The element No has a first ionisation energy of 639 kJ/mol.

Lr has a first ionisation energy of 479 kJ/mol.